[r2SCAN] ScxDy1−xAlO3 (x = 0.5) (Pnma, no. 62), configurationally random alloy: formation energy = -3.60 eV per atom
[r2SCAN] Ga2La (Fd-3m, no. 227): formation energy = -0.64 eV per atom [experimental value: Ga2La (P6/mmm): formation enthalpy = -207.6 kJ/mol (298 K, direct synthesis calorimetry)]